Calculated properties

At the r²SCAN level, Sc$_2$Hf$_2$Zr$_5$ [C2/m, no. 12] shows an interband part of Im ε(ω) at a photon energy of 0.5 eV of 85, an interband part of Im ε(ω) at a photon energy of 0.75 eV of 48, an interband part of Im ε(ω) at a photon energy of 1 eV of 40, an interband part of Im ε(ω) at a photon energy of 1.25 eV of 32, an interband part of Im ε(ω) at a photon energy of 1.5 eV of 24 and an interband part of Im ε(ω) at a photon energy of 2 eV of 16.

At the GGA-PBEsol level, pre-perovskite PbTiO3 [I4/m] (at 10 GPa) shows an electron effective mass of 1.00 m₀.

At the r²SCAN level, the (100) surface plane of orthorhombic Ru$_2$Si$_3$ (top layer a half layer of Si, then Si and 2 Ru) shows a vacuum work function of 4.88 eV.

At the HSE level, a $\mathrm{F_{O}}$ center in baddeleyite-type HfO$_2$ shows an E(+/0) - E$_{VBM}$ of 5.53 eV, a donor ionization energy (+/0) of 0.16 eV, an acceptor ionization energy (0/-) of 5.65 eV and an E$_{CBM}$ - E(0/-) of 0.04 eV.

At the r2SCAN with spin–orbit coupling level, Ag$_3$RhF$_6$ [C2/m, no. 12] shows a valence-band Δ$_{SO}$ of 0.15 eV, a spin-orbit-induced spin splitting in the valence band of 0.00 meV, a spin-splitting coefficient α$_{VB}$ of 0.00 eV Å, a CB spin splitting of 0.00 meV and a linear spin-splitting coefficient of the conduction band of 0.00 eV Å.

According to r2SCAN+D4, Mg2Al2S3Te2 [P-3m1] (at 3 GPa) has an average volume per atom of 22.4 Å³ per atom.

According to r2SCAN+rVV10, Y$_6$Bi$_5$Sb [C2/m, no. 12] has a color coordinate L* of 70, an a* of 0.00, a b* coordinate in CIELAB colour space of 0.00 and a C* of 0.00.

At the r2SCAN+rVV10 level, Tl$_3$Ce$_3$InS$_8$ [R$\bar{3}$m, no. 166] shows a formation energy from the elements of -1.44 eV atom⁻¹.

According to r²SCAN, GdPaMn$_4$Si$_4$ [P4/mmm, no. 123] has an interband part of Im ε(ω) at a photon energy of 0.5 eV of 41, an interband part of Im ε(ω) at a photon energy of 0.75 eV of 31, an interband part of Im ε(ω) at a photon energy of 1 eV of 29, an interband part of Im ε(ω) at a photon energy of 1.25 eV of 24, an interband part of Im ε(ω) at a photon energy of 1.5 eV of 21 and an interband part of Im ε(ω) at a photon energy of 2 eV of 18.

According to r2SCAN with HSE06 band edges, a $\mathrm{Li_{i}}$ center in Li$_7$NbO$_6$ [R3, no. 146] (remark: further charges may be stable; The perfect crystal gains by a distortion that a defect or a carrier set off in another calculation, so it is probably unstable at 0 K, and these numbers are for the undistorted form) has an E(+/0) - E$_{VBM}$ of 4.03 eV and a donor ionization energy (+/0) of 1.33 eV.

At the r2SCAN+U level, Tl$_2$CeNpO$_6$ [Fm$\bar{3}$m, no. 225] shows an average volume per atom of 16.3 Å³ per atom.

According to mBEEF, AlB2-type YSi$_2$ has an average volume per atom of 18.8 Å³ per atom. Measurements on YSi2 (P6/mmm) find a volume of 17.53 Å³/atom (diffraction).